First-principles data

Formula; Symmetry; Case; Method; Remark; Result; lab value
CuGe2P3; Imm2; -; r2SCAN; -; incompressibility 90 GPa; CuGe2P3 (alloy, F-43m): bulk modulus 86.7 GPa
ilmenite BiNaO3; R-3; p-type transport; r2SCAN with spin–orbit coupling; "The undoped crystal's own electrons and holes change the coefficient by 10 μV/K or more up to 10¹⁸ per cm³ at 900 K, and the second set's often at heavier doping and lower temperature too. Those values hang on the gap, and on giving electrons and holes the same relaxation time. r2SCAN usually makes a gap too narrow. HSE06 gives these bands a gap of 2.66 eV; The holes are so heavy that they may hop rather than move in bands, which the calculation assumes"; "highest power factor normalised by the relaxation time at 300 K 12 ×10¹⁰ W/(m K² s); highest power factor normalised by the relaxation time at 600 K 11 ×10¹⁰ W/(m K² s); highest power factor normalised by the relaxation time at 900 K 11 ×10¹⁰ W/(m K² s)"; -
rubidium thallium magnesium iodide RbTlMgI4; P21/m; -; r2SCAN+rVV10; -; atomic volume 42.4 Å3/atom; -
VCu3Te2S2; Cmm2; negative charge carriers (e⁻); r2SCAN with spin–orbit coupling; The undoped crystal's own electrons and holes change the coefficient by 10 μV/K or more up to 10¹⁸ per cm³ at 600 K and up to 10²⁰ at 900 K, and the second set's often at heavier doping and lower temperature too. Those values, of which some even have their sign reversed, hang on the gap, and on giving electrons and holes the same relaxation time. r2SCAN usually makes a gap too narrow; "highest power factor normalised by the relaxation time at 300 K 14 ×10¹⁰ W/(m K² s); highest power factor normalised by the relaxation time at 600 K 28 ×10¹⁰ W/(m K² s); highest power factor normalised by the relaxation time at 900 K 35 ×10¹⁰ W/(m K² s)"; -